First-principles data

With r²SCAN+rVV10, we obtain for Eu$_{2}$AsI (R$\bar{3}$m) a calculated bandgap energy of 0.00 eV.
With HSE06, we obtain for SrPtO$_{3}$ (Cmcm) a calculated bandgap energy of 2.81 eV.
With HSE06, we obtain for BaPO$_{3}$F (P2$_{1}$/c) a calculated bandgap energy of 7.32 eV.
With HSEsol, we obtain for Mg$_{2}$ZnAl (P4mm) a calculated bandgap energy of 0.00 eV.
Calculations on NiPd3Te2 (Ibam) with r²SCAN yield a calculated bandgap energy of 0.00 eV.
Calculations on Cs3CrO4 (C2) with HSE06 yield a calculated bandgap energy of 2.36 eV.
With HSE06, we obtain for WV$_{2}$Si$_{6}$ (C222) a calculated bandgap energy of 0.00 eV.
With r²SCAN, we obtain for Li$_{2}$Sr$_{2}$Mg$_{2}$SiTe$_{3}$ (P$\bar{3}$m1) a calculated bandgap energy of 0.90 eV.
With HSE06, we obtain for MoO5U (No. 15) a calculated bandgap energy of 0.68 eV.
With HSE06, we obtain for Bi$_{3}$InSe$_{6}$ (R3m) a calculated bandgap energy of 0.82 eV. Experimentally, Bi1.5In0.5Se3 (alloy, R-3m) has a band gap of 0.6 eV (film, optical).
With LDA, we obtain for Ta$_{2}$WTi (Fm$\bar{3}$m) (at the lattice parameters of Ta$_{2}$WRu) a calculated bandgap energy of 0.00 eV.
Calculations on YLuV$_{2}$Se$_{8}$ (I$\bar{4}$) (+1.5% biaxial strain parallel to (001), zero out-of-plane strain) with TM yield a calculated bandgap energy of 0.25 eV.